Computed values

Within HSE06, an isolated sheet of NbGeTe4 is found to have a near-Fermi-level density of states (DOS, window half-width ≈ 0.4 eV) of 0.308 states/eV per atom.
HgBiSb [C2/m] was studied in r2SCAN+rVV10, where its electronic density of states N(EF) with SO coupling equals 0.29 per eV per atom.
Within r2SCAN with the gap of HSE06, with independent particles, AgGe2AsP2 [Cmc21, #36] is found to have an Im(ñ) of the film at 365 nm of 2.07 and a Re(ñ) of the film at 365 nm of 3.62.
zirconium zinc antimonide (Zr2ZnSb3) [P-4m2, #115] was studied in r2SCAN, where its magnitude of CQ(Zn) equals 1.64 MHz and its position of the highest-frequency peak in the zinc NQR spectrum equals 0.491 MHz.
Within r2SCAN, the (001) face of Ba-Sr-Ag compound BaSrAg3 [Cmcm, #63] (BaSrAg3-terminated, with BaSrAg3 beneath) is found to have a surface energy of 0.63 J m⁻².
cesium plutonium iodide (Cs2PuI6) [Fm-3m, #225] was studied in HSE06, where its calculated VBM–CBM gap equals 1.34 eV.
As measured, Cs2Cd3Te4 (Ibam) has a volume of 37.08 Å³/atom (diffraction). cesium cadmium telluride (Cs2Cd3Te4) [Ibam, #72] was studied in vdW-DF-cx, where its atomic volume equals 37.3 Å3/atom.
titanium bismuth sulfide (TiBiS2) [P-6m2, #187] ([11-20], [0001] shear strain component = +5.4%) was studied in PET-OMat-S (machine-learned potential), where its lowest zone-center optical phonon frequency (negative if imaginary) equals 40.20 cm⁻¹.
NaTl2Ni2F7 [I4/mmm] was studied in r2SCAN+U, where its number of electrons in occupied 6s states per Tl atom equals 1.8, its centroid of the occupied Tl 6s PDOS (E_VBM = 0) equals -2.36 eV, its number of electrons in occupied 6p states per Tl atom equals 0.5, its centroid of the occupied Tl 6p PDOS (E_VBM = 0) equals -3.33 eV, its number of electrons in occupied 3d states per Ni atom equals 8.1 and its centroid of the occupied Ni 3d PDOS (E_VBM = 0) equals -1.86 eV.
Within r2SCAN+rVV10, Fm-3m Ag(100) on F-43m CdSe(100) (remark: this method failed a lab check: work of separation) is found to have an ideal work of separation of 0.86 J m⁻².
Within r2SCAN+rVV10, CePrGeBr2 [P3m1] is found to have a mean Bader atomic volume of cerium of 22.7 Å³, a mean Bader atomic volume of praseodymium of 22.3 Å³, a mean Bader atomic volume of germanium of 35.8 Å³ and a mean Bader atomic volume of bromine of 39.4 Å³.
Within r2SCAN+rVV10, barium zinc antimonide (Ba2ZnSb2) [Cmc21, #36] is found to have a formation energy from the elements of -1.01 eV atom⁻¹.
a cubic TiC(100)/tetragonal LaCuOS(001) junction was studied in r2SCAN+rVV10 (remark: this method failed a lab check: work of separation), where its ideal work of separation equals 1.77 J m⁻².
TlCeHgSe3 [Cmcm] was studied in r2SCAN+rVV10, where its number of electrons in occupied 6s states per Tl atom equals 1.9, its centroid of the occupied Tl 6s PDOS (E_VBM = 0) equals -5.33 eV, its number of electrons in occupied 6p states per Tl atom equals 0.9, its number of electrons in occupied 5d states per Ce atom equals 1.8, its number of electrons in occupied 4f states per Ce atom equals 1.3 and its centroid of the occupied Ce 4f PDOS (E_VBM = 0) equals -0.26 eV.
Within HSE06, alpha-PbO2-type MgH2 (Pbcn before structural optimization) is found to have a calculated smallest direct gap of 4.891 eV.
Within r2SCAN+rVV10, melt-quenched amorphous In0.1667Ga0.1667Zn0.0833O0.5833 (remark: a learned potential made the glass; this method failed its lab check; its conductivities tend to be low) is found to have an Allen-Feldman thermal conductivity at 100 K of 0.452 W/(m·K), an Allen-Feldman thermal conductivity at 150 K of 0.590 W/(m·K), an Allen-Feldman thermal conductivity at 200 K of 0.682 W/(m·K), an Allen-Feldman thermal conductivity at 250 K of 0.745 W/(m·K), an Allen-Feldman thermal conductivity at 400 K of 0.842 W/(m·K) and an Allen-Feldman thermal conductivity at 500 K of 0.871 W/(m·K).
Within r2SCAN, strontium tantalum oxide (SrTa2O6) [P-31m, #162] is found to have an electronic contribution to the dielectric constant of 3.77, a min ω_opt(Γ) of -17 cm⁻¹, a highest zone-centre vibrational frequency including the LO shift of 767 cm⁻¹ and a static birefringence of 1.67.
Cu2ZrTeSeS [C2/m, #12] was studied in r2SCAN, where its electronic density of states N(EF) with SO coupling equals 0.05 per eV per atom.
Within PBEsol, ruthenium palladium phosphide (RuPdP) [F-43m, #216] (remark: doubtful) is found to have a near-Fermi-level density of states (DOS, window half-width ≈ 0.4 eV) of 0.480 states/eV per atom.
Within r2SCAN, Ca2AgIn7 [P-4m2] is found to have an unscreened Drude ħω_p of 4.34 eV, a lowest of the three principal unscreened plasma energies of 2.21 eV, a lowest plasmon energy ħω_pl of 11.13 eV, a localized surface plasmon resonance quality factor −ε1/ε2 at 633 nm of 0.10, a solar absorptance αs (opaque) of 36 % and a light transmittance τv of a 10 nm layer of 15 %.
Within r2SCAN, an Ag3Sn/InAlAs2(110) Schottky junction is found to have an interface energy per unit area of 0.65 J m⁻².
calcium indium chloride (Ca3In2Cl8) [C2/m, #12] was studied in r2SCAN+rVV10, where its number of electrons in occupied 5s states per In atom equals 2.0, its centroid of the occupied In 5s PDOS (E_VBM = 0) equals -1.67 eV, its number of electrons in occupied 5p states per In atom equals 0.7, its number of electrons in occupied 3p states per Cl atom equals 5.7 and its centroid of the occupied Cl 3p PDOS (E_VBM = 0) equals -2.51 eV.
Cs3Ru2Cl9 [P63/mmc] was studied in r2SCAN+rVV10, where its compression modulus equals 17 GPa.
Sr2YS3 [Fddd] was studied in r2SCAN+rVV10, where its distance between the nearest yttrium and sulfur atoms equals 2.80 Å and its distance between the nearest strontium and sulfur atoms equals 2.91 Å.
Within r2SCAN, yttrium iridium gold silicide (Y2Ir3AuSi4) [P-4m2, #115] (remark: metallic, and in good metals electrons carry most of the heat) is found to have a B/G of 5.41, a longitudinal sound velocity vL of 4.57 km/s, a vt of 1.76 km/s, an average sound velocity of 1.99 km/s, a Debye temperature θD of 231 K and a minimum lattice thermal conductivity of 0.68 W/(m·K).
Tin-119 Mössbauer spectra of Zn-Sn compound Zn11Sn [I41/amd, #141] was studied in r2SCAN, where its isomer shift (IS) at the Sn site relative to CaSnO3 or SnO2 equals 3.46 mm/s, its electric quadrupole splitting at the tin nucleus equals 0.45 mm/s, its Vzz(Sn) equals -5.39 ×10²¹ V/m² and its Sn quadrupolar asymmetry parameter ηQ equals 0.00.
Within r2SCAN, rubidium ruthenium fluoride (Rb3RuF6) [P-1, #2] is found to have an atomic volume of 18.8 Å3/atom.
ZnGa2TeO6 [C2/c, #15] was studied in r2SCAN, where its stiffness matrix element C11 equals 187 GPa, its stiffness matrix element C12 equals 96.6 GPa, its stiffness matrix element C13 equals 85.3 GPa, its stiffness matrix element C22 equals 143 GPa, its stiffness matrix element C23 equals 61.6 GPa and its stiffness matrix element C33 equals 205 GPa.
Tl2ReI2Cl4 [C2/m] was studied in r2SCAN+rVV10, where its magnitude of CQ(Cl) equals 26.1 MHz and its position of the highest-frequency peak in the chlorine NQR spectrum equals 13.0 MHz.
GeTiO4 [C2221] (on the lattice of GeSiO4) was studied in HSE06, where its calculated VBM–CBM gap equals 5.83 eV.
SnSiO3 [R-3, #148] was studied in AMSET without the carriers' screening of phonons (r2SCAN's bands fitted to HSE06's, with spin-orbit coupling), where its electron mobility at 900 K (AMSET) equals 4 cm²/Vs, its Seebeck coefficient calculated with AMSET at 900 K and an electron concentration of 10¹⁹ cm⁻³ equals -511 μV/K, its second-best-axis μn at 900 K computed with AMSET equals 5 cm²/Vs, its polar optical phonon scattering rate of electrons in the pure crystal at 900 K equals 427.4 per ps, its relative contribution of polar optical phonons to electron scattering in the pure crystal at 900 K equals 77 % and its electrical conductivity σ calculated with AMSET for 10¹⁹ cm⁻³ electron doping at 900 K equals 5 S/cm.
Within PBEsol, the Ti-Ni-Al compound TiNi2Al5 [Cm, #8] is found to have a near-Fermi-level density of states (DOS, window half-width ≈ 0.2 eV) of 0.464 states/eV per atom.